Computed values

compound, space group, case, observed, theory, remark, result
magnesium aluminate spinel, #227, "under biaxial strain of -1.5% in the (110) plane, other dimensions fixed", -, DFT-HSE06, -, mean distance to the nearest neighbour 1.898 Å; shortest distance from Al to its first shell of neighbours 1.894 Å; longest distance from Al to its first shell of neighbours 1.904 Å
La2Bi, #139, -, -, PET-MAD-S 1.6 (machine-learned potential), -, lowest optical phonon at the zone centre (negative if imaginary) -56.25 cm⁻¹
orthorhombic SrNbO3, -, -, volume 13.07 Å³/atom (diffraction), r²SCAN+rVV10, -, volume 13.0 Å³/atom
full-Heusler Co2MnSi, -, -, "ordered moment 0.75 μB (Heusler, for Co), ordered moment 3.57 μB (Heusler, for Mn)", PBE0, -, spin moment of Co 1.09 μB; spin moment of Mn 3.38 μB
W2SeS3, P-6m2, -, -, r²SCAN+rVV10, -, "electrons per atom (filled shells, W 5d) 4.9; band centre from the valence band top (filled shells, W 5d) -3.78 eV; electrons per atom (filled shells, Se 4p) 4.2; band centre from the valence band top (filled shells, Se 4p) -3.58 eV; electrons per atom (filled shells, S 3p) 4.3; band centre from the valence band top (filled shells, S 3p) -4.30 eV"
Ba2H3At, #164, -, -, DFT-r2SCAN, -, energy above hull 0.0 meV/atom; density 5.50 g/cm³; formation energy with spin-orbit coupling -0.948 eV/atom
TiC (100) (Fm-3m) on top of HgCdTe2 (001) (P-4m2) [zincblende (100)], -, -, -, r²SCAN+rVV10 with HSE06 band edges, this method failed a lab check: a barrier's change between two metals on one substrate, electron barrier 0.15 eV; hole barrier 0.28 eV
CsCl-type rhodium aluminide, -, holes, -, r²SCAN with spin–orbit coupling, "The undoped crystal's own electrons and holes change the coefficient by 10 μV/K or more up to 10²¹ per cm³ at 300 K, up to 10²¹ at 600 K and up to 10²¹ at 900 K, and the second set's often at heavier doping and lower temperature too. Those values, of which some even have their sign reversed, hang on the overlap, and on giving electrons and holes the same relaxation time. HSE06 gives these bands no gap", Seebeck coefficient at 300 K (doping 1e+18 per cm³) -3 μV/K; Seebeck coefficient at 300 K (doping 1e+19 per cm³) -3 μV/K; Seebeck coefficient at 300 K (doping 1e+20 per cm³) -3 μV/K; Seebeck coefficient at 300 K (doping 1e+21 per cm³) -3 μV/K
K2CrBr4, #123, -, -, r²SCAN with spin–orbit coupling, -, "orbital moments (spins along c, Cr) 0.004 μB; orbital moments (spins along c, Br) 0.002 μB; orbital moments (spins along a, Cr) 0.003 μB; orbital moments (spins along a, Br) 0.001 μB"
Cu2PdGa, #123, -, -, DFT-r2SCAN, -, unscreened plasma energy of free electrons 7.14 eV; least unscreened plasma energy over polarisations 6.31 eV; lowest plasmon 14.98 eV; plasmonic quality −ε1/ε2 at 633 nm 0.47; sunlight absorbed by an opaque piece 30 %; daylight through a 10 nm film 30 %
ZnBe3Se4, #215, -, -, DFT-r2SCAN, -, energy above hull 25 meV/atom; cohesive energy 3.76 eV/atom; density 4.57 g/cm³
Sr2MgMoO6, P-1, "Cl substituting for O (site 1 of 3), 1 in 24", -, DFT-PBEsol, doubtful, net spin moment of the cell 0.254 μB; largest spin moment on one atom 0.048 μB
SrNiRuGa2, #119, -, -, DFT-r2SCAN, "metallic, and in good metals electrons carry most of the heat", bulk over shear modulus 1.70; longitudinal sound speed 4.24 km/s; transverse sound speed 2.44 km/s; mean sound speed 2.71 km/s; Debye temperature 303 K; minimum lattice thermal conductivity 0.72 W/(m K)
K2NaUBr8, #10, -, -, r²SCAN+U, -, energy above hull 82 meV/atom; density 3.42 g/cm³
Mg2Ga2Se5, #164, electron transport, -, r²SCAN with spin–orbit coupling, "The undoped crystal's own electrons and holes change the coefficient by 10 μV/K or more up to 10¹⁸ per cm³ at 900 K, and the second set's often at heavier doping and lower temperature too. Those values hang on the gap, and on giving electrons and holes the same relaxation time. r2SCAN usually makes a gap too narrow. HSE06 gives these bands a gap of 1.24 eV", Seebeck coefficient at 300 K (doping 1e+18 per cm³) -262 μV/K; Seebeck coefficient at 300 K (doping 1e+19 per cm³) -101 μV/K; Seebeck coefficient at 300 K (doping 1e+20 per cm³) -26 μV/K
HfNbCr4, #216, -, -, DFT-r2SCAN, -, formation energy 0.10 eV/atom
ordered Mg0.5Cd0.5S, #8, -, -, DFT-r2SCAN, -, mean Bader charge (Mg) 1.68 e; mean Bader charge (Cd) 0.93 e; mean Bader charge (S) -1.31 e
Pd3Bi2Se2, #199, -, -, DFT-r2SCAN, -, interband ε2 (3 eV) 14; interband ε2 (5 eV) 6.6
ordered In0.75Al0.25Sb, #121, -, -, HSE06 with spin–orbit coupling, -, "undoped Seebeck coefficient (a, 600 K) -400 μV/K; undoped Seebeck coefficient (a, 900 K) -282 μV/K; undoped Seebeck coefficient (c, 600 K) -380 μV/K; undoped Seebeck coefficient (c, 900 K) -252 μV/K"
Mg2P2Se6, #12, T = 600 K, -, r²SCAN+rVV10, -, lattice thermal conductivity (a) 3.5 W/(m K); lattice thermal conductivity (b) 3.2 W/(m K); lattice thermal conductivity (c) 0.99 W/(m K)
Hf3GeC2, P63/mmc, -, -, DFT-r2SCAN, -, "electrons per atom (filled shells, Hf 5d) 2.9; electrons per atom (filled shells, Ge 4s) 1.4; band centre from the Fermi level (filled shells, Ge 4s) -8.90 eV; electrons per atom (filled shells, Ge 4p) 2.8; band centre from the Fermi level (filled shells, Ge 4p) -3.07 eV; electrons per atom (filled shells, C 2p) 3.3"
Cu3SbS4, Pmn21, -, -, r²SCAN with spin–orbit coupling, "The undoped crystal's own electrons and holes change the coefficient by 10 μV/K or more up to 10²⁰ per cm³ at 300 K, up to 10²⁰ at 600 K and up to 10²¹ at 900 K, and the second set's often at heavier doping and lower temperature too. Those values, of which some even have their sign reversed, hang on the gap, and on giving electrons and holes the same relaxation time. r2SCAN usually makes a gap too narrow. HSE06 gives these bands a gap of 0.49 eV", undoped conductivity over relaxation time (300 K) 1.1 ×10¹⁸ per Ω m s; undoped conductivity over relaxation time (600 K) 4.0 ×10¹⁸ per Ω m s; undoped conductivity over relaxation time (900 K) 8.4 ×10¹⁸ per Ω m s
Ti6Si2BC, #12, "biaxial ε∥ = +2%, (001) plane", -, PBEsol+DMFT, -, largest lasting moment of a d shell in the paramagnet 0.104 μB; largest instantaneous moment of a d shell 1.602 μB; mass enhancement of the quasiparticles 1.150
CaRhPdSn2, #129, -, -, DFT-r2SCAN, -, "electrons per atom (filled shells, Rh 4d) 8.5; band centre from the Fermi level (filled shells, Rh 4d) -2.39 eV; electrons per atom (filled shells, Pd 4d) 9.4; band centre from the Fermi level (filled shells, Pd 4d) -3.41 eV; electrons per atom (filled shells, Sn 5s) 1.4; band centre from the Fermi level (filled shells, Sn 5s) -7.70 eV"